{"compound": "trigonal SrZnBiH", "space_group": "P3m1, trigonal", "method": "HSE06", "calculated band gap [eV]": 1.07}
{"compound": "monoclinic Cr2TiO8", "space_group": "C2/m, monoclinic", "method": "r2SCAN+U", "volume [Å^3/atom]": 14.0}
{"compound": "monoclinic CsTlAl2O4", "space_group": "C2, monoclinic", "method": "GGA-PBEsol", "mass density [g cm⁻³]": 5.73}
{"compound": "cubic NiCrF6", "space_group": "Pn-3, cubic", "method": "HSE06", "calculated minimum direct band gap [eV]": 3.03, "mass density [g cm⁻³]": 3.62}
{"compound": "B35 CoSn", "method": "r2SCAN, from the optical spectrum", "Drude plasma frequency [eV]": 4.40}
{"compound": "Mg2NiH4", "space_group": "I-42m", "experiment": "Mg2NiH4 (low-temperature monoclinic, C2/c): band gap 1.68 eV (powder, resistivity and reflection)", "method": "HSE06", "calculated minimum direct band gap [eV]": 2.79}
{"compound": "cubic TiVF6", "space_group": "Fm-3m, cubic", "method": "PBE0", "calculated band gap [eV]": 2.54}
{"compound": "Ir2CuAl", "space_group": "P3m1", "method": "PET-OMat-S (machine-learned potential)", "stiffness matrix element C44 [GPa]": 74.51, "Voigt-Reuss-Hill Poisson ratio ν_VRH": 0.292, "polycrystalline longitudinal sound velocity [km/s]": 4.906, "transverse sound velocity vt of the polycrystalline aggregate [km/s]": 2.657, "Debye temperature from elastic wave velocities [K]": 366.8}
{"compound": "monoclinic PbCl4", "space_group": "C2/c, monoclinic", "method": "r2SCAN+rVV10", "ΔEf [eV atom⁻¹]": -0.85}
{"compound": "orthorhombic KThSe4", "space_group": "Pmmm, orthorhombic", "method": "r2SCAN+rVV10", "ΔEf [eV atom⁻¹]": -1.33}
{"compound": "tetragonal Ba3Sc2O6", "space_group": "I4/mmm, tetragonal", "method": "r²SCAN", "magnetic moment per atom [μ_B/atom]": 0.00}
{"compound": "tetragonal K2PdBr4", "space_group": "P4/mmm, tetragonal", "experiment": "volume 33.79 Å³/atom (diffraction)", "method": "PET-OMAD-S (machine-learned potential)", "volume [Å^3/atom]": 33.1}
{"compound": "tetragonal BaAg2GeS4", "space_group": "I-42m, tetragonal", "method": "r2SCAN, of the electrons alone, at long wavelengths", "index of refraction (n)": 2.451, "n_max − n_min": 0.218}
{"compound": "tetragonal Mg2SbI", "space_group": "I-42d, tetragonal", "method": "r2SCAN+rVV10", "ΔEf [eV atom⁻¹]": -0.62}
{"compound": "wurtzite-derived BeSiN2", "method": "GGA-PBE", "shear modulus μ [GPa]": 173, "tensile modulus [GPa]": 411}
{"compound": "hexagonal AgAl3", "space_group": "P-6m2, hexagonal", "method": "optB88-vdW", "volume [Å^3/atom]": 17.2}
{"compound": "hexagonal VNb3N4", "space_group": "P-6m2, hexagonal", "method": "PET-OMAD-S (machine-learned potential)", "ΔEf [eV atom⁻¹]": -1.32}
{"compound": "orthorhombic Mn2VO4", "space_group": "Imma, orthorhombic", "method": "r2SCAN+U", "max. atomic moment [Bohr magnetons]": 4.08}
{"compound": "ThN6", "space_group": "P63/m", "method": "r2SCAN, from the optical spectrum", "Drude plasma frequency [eV]": 1.41}
{"compound": "half-Heusler HfPdSn", "method": "HSE06", "calculated minimum direct energy gap [eV]": 1.782}
{"compound": "cubic perovskite CsAuBr3", "method": "r²SCAN", "mass density [g cm⁻³]": 5.98, "formation energy ΔEcp relative to the most competing phases [meV per atom]": 50, "E_coh [eV atom⁻¹]": 2.61, "DOS at the Fermi level [per eV per atom]": 0.19}
{"compound": "HfNbHS4", "space_group": "P3m1", "method": "r2SCAN+D4", "magnetic moment per atom [μ_B/atom]": 0.00}
{"compound": "WV2Ru", "space_group": "Fm-3m", "method": "GGA-PBE", "frequency of the lowest Γ-point optical mode (negative values denote imaginary frequencies) [cm-1]": 196.6}
{"compound": "trigonal Pt2Ga3", "space_group": "P-3m1, trigonal", "system": "(0001) in-plane biaxial strain of +1.5%, no out-of-plane cell relaxation", "method": "GGA-PBEsol", "mean density of states in a window of roughly ±0.2 eV centred on EF [states/eV per atom]": 0.228, "direction-averaged Drude plasma frequency [eV]": 5.053, "bare in-plane plasma frequency ωp,ab [eV]": 5.465, "bare c-axis plasma frequency ωp,c [eV]": 4.110, "bulk resistivity × MFP, directional mean [10⁻¹⁶ Ω m²]": 17.31, "basal-plane resistivity scaling figure of merit (ρ0λ) [10⁻¹⁶ Ω m²]": 15.28}
{"compound": "fcc Pd", "system": "at 2 GPa", "experiment": "Pd (Fm-3m) at ambient pressure: shear modulus 43 GPa (polycrystal), Young's modulus 113 GPa (291 K); Pd (cubic, Fm-3m) at ambient pressure: C11 227.1 GPa (single crystal), C12 176 GPa (single crystal)", "method": "GGA-PBEsol", "mean density of states in a window of roughly ±0.2 eV centred on EF [states/eV per atom]": 2.097, "mean Fermi speed [10⁵ m/s]": 2.989, "G_VRH [GPa]": 55.47, "VRH Young's modulus [GPa]": 153.2, "stiffness matrix element C11 [GPa]": 257.5, "stiffness matrix element C12 [GPa]": 192.9}
{"compound": "tetragonal BaHgTiSe4", "space_group": "I-4, tetragonal", "method": "r²SCAN", "magnetic moment per atom [μ_B/atom]": 0.00}
{"compound": "wurtzite InN", "space_group": "P63mc", "experiment": "band gap 0.7 eV (photoluminescence)", "method": "rSCAN", "remark": "doubtful: so small a gap may close between the k-points", "calculated band gap [eV]": 0.08}
{"compound": "trigonal Li2HfI6", "space_group": "P-31m, trigonal", "method": "DD-r2SCANH with spin-orbit coupling", "calculated band gap [eV]": 2.88}
{"compound": "W2B", "space_group": "I4/m", "method": "r²SCAN", "magnetic moment per atom [μ_B/atom]": 0.00}
{"compound": "monoclinic LiMnO2", "space_group": "C2/m, monoclinic", "method": "r2SCAN+U", "magnetic moment per atom [μ_B/atom]": 0.00}
{"compound": "orthorhombic ScSbO3", "space_group": "Pnma, orthorhombic", "method": "r²SCAN", "volume [Å^3/atom]": 12.8}
{"compound": "cubic RbAuF6", "space_group": "Pa-3, cubic", "system": "spin polarization neglected", "method": "r²SCAN", "volume [Å^3/atom]": 16.7}